DFT results

DFT (r2SCAN) gives Ag5Mg3F12 (space group P-62m) an E_f of -2.37 eV per atom.

PBEsol ΔSCF, scaled to measurement predicts that ordered Na0.5Li0.5CaLuSiO4F2 (space group I41/acd) has an estimated energy of the first Ce³⁺ 4f–5d absorption band of 3.19 eV.

DFT (r2SCAN) gives Hf4MoN4 (space group I4/m) a V/N of 12.3 Å^3/atom.

r2SCAN with HSE06 band edges gives a C-on-O substitution (C_O) in Sr2GeO4 (space group Fddd) (at the defect's most favorable μ limit) (remark: further charges may be stable) a formation energy in the -2 charge state with the Fermi level at the valence band maximum of 13.19 eV.

DFT (r2SCAN) gives Sc5InGe2 (space group I4/mcm) a bare intraband plasma frequency ħω_p of 1.59 eV, a lowest of the three principal unscreened plasma energies of 1.49 eV, a ħω of the lowest plasmon of 14.47 eV, a negative of the ratio of the real to the imaginary part of the permittivity at 633 nm of 0.01, an absorptance averaged over the solar spectrum in the opaque limit of 48 % and a fraction of daylight transmitted by a 10-nm-thick film of 37 %.

DFT (r2SCAN) gives YMg11Au (space group C2/m) an Y 4d PDOS at E_F (states/eV/Y atom) of 1.37 and an Au 5d PDOS at E_F (states/eV/Au atom) of 0.041.

r2SCAN+U predicts that RbNa2MoF6 (space group Pnnm) has a magnetic moment at the Mo site of 1.71 μB.

optB88-vdW gives the Ge-III(100) surface (14.8 Å thick hydrogen-passivated film) (remark: doubtful: it includes the strain energy of another functional's geometry) a surface energy referenced to the bulk and molecular H2 of 0.459 J/m².

DFT (r2SCAN) predicts that SrCaGa (space group Pnma) has a bare plasma frequency ω_pl of 3.77 eV, a root-mean-square Fermi velocity of 5.56 ×10⁵ m/s, a ρ_0λ product of 20.3 ×10⁻¹⁶ Ω m², a smallest principal plasma frequency of 3.03 eV, a ħω_p (max) of 4.14 eV and a ρ_0λ along the best axis of 17.6 ×10⁻¹⁶ Ω m².

r2SCAN+U predicts that Fe2AlO2(BO3) (space group Pbam) has a V_zz(Al) of -1.38 ×10²¹ V/m², an electric field gradient asymmetry η at the aluminum nucleus of 0.84, an abs(C_Q) for Al of 4.89 MHz, a highest Al NQR frequency of 1.33 MHz, a V_zz(B) of 2.60 ×10²¹ V/m² and an electric field gradient asymmetry η at the boron nucleus of 0.01.

DFT (r2SCAN) gives LiCa7Ge3H3 (space group Pnma) an energy above hull (E_hull) of 0.0 meV atom⁻¹, a crystal binding energy relative to isolated atoms of 3.17 eV per atom and a density of 2.87 g/cm^3.

DFT (r2SCAN) gives NbV5Sn2 (space group P-4m2) a d_NN(V–V) of 2.50 angstrom, a Nb–V nearest-neighbor distance of 2.54 angstrom and a V–Sn nearest-neighbor distance of 2.79 angstrom.

DFT (r2SCAN) gives a self-trapped electron in La2Zr2O7 (space group C2/m) an energy gain of the trapped state over the delocalized state of 0.09 eV, an energy level below the conduction band minimum of 1.37 eV and a strain energy of the distorted lattice of 1.28 eV.

DFT (r2SCAN) gives MgIn2Sn3 (space group Cmmm) a density of states at the Fermi level with spin-orbit coupling of 0.44 per eV per atom.

r2SCAN+rVV10 gives Ag3OsI2Br6 (space group C2/m) an electron occupation of the 4d subshell per silver atom of 9.8, an occupied Ag 4d band center relative to the Fermi level of -3.16 eV, an electron occupation of the 5d subshell per osmium atom of 6.3, an occupied Os 5d band center relative to the Fermi level of -3.53 eV, an electron occupation of the 5p subshell per iodine atom of 5.3 and an occupied I 5p band center relative to the Fermi level of -2.23 eV.

r2SCAN+rVV10 predicts that Na3GdI6 (space group C2) has a magnetic moment per atom of 0.70 μ_B/atom.

DFT (r2SCAN) predicts that the InAl2NAs2(010) surface (space group Cm) (d_slab = 7.5 Å) has a valence band maximum below the vacuum level of 5.25 eV.

r2SCAN+rVV10 predicts that Sn2O(C4O4)·H2O (space group C2/m) has an exfoliation energy (E_exf) of 21.7 meV/Å², an E_exf of 44 meV atom⁻¹, a monolayer E_vac − E_VBM of 5.37 eV and a χ (monolayer) of 2.43 eV.

r2SCAN+rVV10 gives Cs3Sr2UTe6 (space group C2/m) a U spin moment magnitude (with SOC) of 1.52 μB.

r2SCAN+rVV10 gives BaAgCuGeSe4 (space group I-4) a shear modulus μ of 13.3 GPa and a modulus of elasticity of 36.5 GPa.

DFT (r2SCAN) predicts that GdIr2B2 (space group Fddd) has a magnetic moment at the Gd site of 7.10 μB.

DFT (r2SCAN) predicts that Sc5Mg2Pd2Au (space group P4/mbm) has a bare plasma frequency ω_pl of 2.75 eV, a root-mean-square Fermi velocity of 3.34 ×10⁵ m/s, a ρ_0λ product of 24.7 ×10⁻¹⁶ Ω m², a smallest principal plasma frequency of 2.39 eV, a ħω_p (max) of 3.37 eV and a ρ_0λ along the best axis of 19.8 ×10⁻¹⁶ Ω m².

hybrid DFT (HSE06) gives Cs4CeY3S8 (space group R-3m) a theoretical band-gap energy of 2.67 eV.

DFT-PBEsol predicts that Ti3Te2 (space group I4/mmm) has a magnetic moment per atom of 0.00 μ_B/atom.

DFT (r2SCAN) predicts that Fe5Ni (space group P-3m1) has a largest atomic magnetic moment of 2.96 μB, a saturation magnetization of 2.44 T, a Fermi-level spin polarization magnitude of 34 % and a FM stabilisation energy against the most favourable competing order of 210 meV per magnetic atom.

DFT (r2SCAN) predicts that MgTi2NiPt2Zn2 (space group P-4m2) has a compression modulus of 157 GPa.

DFT-PBEsol predicts that Ti2Ni3Cu3 (space group R32) (remark: without LO-TO splitting) has a highest-frequency Γ mode without LO–TO splitting of 346 1/cm.

PET-OMat-S (machine-learned potential) gives Sn3Cu2AgS8 (space group R-3m) an elastic tensor component C44 of 6.79 GPa, a Poisson's ratio from the Hill-averaged bulk and shear moduli of 0.367, a longitudinal sound velocity v_l (polycrystalline) of 3.913 km s⁻¹, a polycrystalline transverse sound velocity of 1.792 km s⁻¹ and a θ_D from elastic constants of 213.9 K.

r2SCAN+U+rVV10 predicts that NiHfCl6 (space group P-31c) (300 K) has a percentage ratio of third-order to harmonic forces under classical thermal sampling of 19, a percent of heat-carrying phonon scattering due to four-phonon processes of 11 and a tunnelling contribution as a percentage of thermal conductivity of 5.

r2SCAN+rVV10 shifted to the HSE06 gap gives PmInSnBr6 (space group P-31c) a refractive index n (λ → ∞) of 2.10, an optical permittivity ε_opt of 4.42, a n(589 nm) of 2.23, an optical birefringence (λ → ∞) of 0.052, a double refraction for 589 nm light of 0.063 and an Abbe number of 12.

DFT (r2SCAN) gives Ca3Ag4Ga4 (space group Immm) a width of the energy range where the principal components of Re ε differ in sign of 0.00 eV and a mean imaginary dielectric constant ε₂ due to interband transitions at wavelengths of 800 to 2500 nm of 35.

DFT (r2SCAN) gives the WN2(111) surface (space group Fd-3m) (terminated by half a layer of N over W) a surface formation energy of 1.40 J/m².